## Mg3RhGa2 (Immm, #71)
DFT-r2SCAN results
Rh 4d projected DOS at the Fermi level (states/eV per Rh atom): 0.75
Ga 4s projected DOS at the Fermi level (states/eV per Ga atom): 0.071
Ga 4p projected DOS at the Fermi level (states/eV per Ga atom): 0.60

## body-centered cubic V
OFR2 results
total magnetic moment per atom: 0.00 Bohr magnetons per atom

## CuGaS2 (Pmn21, #31)
DFT-r2SCAN results
V/N: 18.8 Å³ per atom
observed: CuGaS2 (I-42d): volume 18.75 Å³/atom (diffraction)

## Tm3Cu4Sn4 (C2/m, #12)
DFT-r2SCAN results
remark: metallic, and in good metals electrons carry most of the heat
bulk/shear modulus ratio: 1.77
longitudinal acoustic velocity: 4.19 km/s
vt: 2.38 km/s
Debye velocity: 2.64 km/s
Debye characteristic temperature: 290 K
lower limit of lattice thermal conductivity: 0.68 W/(m K)